compound; space group; theory; remark; formation energy [eV per atom]; lab value
Y2OSe2; Pnma, #62; r²SCAN; -; -2.80; -
TlInCl2F4; C2/m, #12; r²SCAN; -; -1.93; -
Ta9VO25; I-4; r²SCAN+U; -; -3.13; -
intermetallic La3Rh2CuIn3; P-62m, #189; r²SCAN; -; -0.71; -
palladium tin fluoride (PdSnF6); R-3, #148; r²SCAN; -; -2.23; -
tin mercury sulfide (Sn2HgS3); I4/mmm, #139; HSE; doubtful: it includes the strain energy of another functional's geometry; -0.24; -
yttrium scandium indium nitride (Y3Sc2In2N7); I4/mmm, #139; GGA-PBEsol; -; -1.31; -
CsCo2P2; I4/mmm; GAM; -; -0.31; -
ordered Sr0.5Ca0.5O2; C2, #5; vdW-DF2; -; -2.33; -
HgZnSTe; R3m; r²SCAN; -; -0.40; -
CsRb2InBrCl3; Pm, #6; r²SCAN; -; -1.85; -
HfMo2; Fd-3m; r²SCAN+D3; -; -0.16; formation enthalpy = -19.2 kJ/mol (powder, high-temperature direct synthesis calorimetry)
sodium barium neptunium fluoride (Na2BaNpF8); I-4m2, #119; r²SCAN; -; -3.72; -
NiAs-type titanium monosulphide; -; r²SCAN; -; -1.61; formation enthalpy = -282.1 kJ/mol (298.15 K)
Th2Ni17-type Gd2Ni17; -; r²SCAN; -; -0.16; -
hafnium titanium indium nitride (HfTiInN); P-3m1, #164; r²SCAN; -; -1.16; -